What is the electron affinity of radon (Rn)? It is zero or negative, since the atom doesn't bind an extra electron.

The electron affinity of thorium (Th) is 59 kJ/mol.

The electron affinity of the uranium (U) atom is 30 kJ/mol.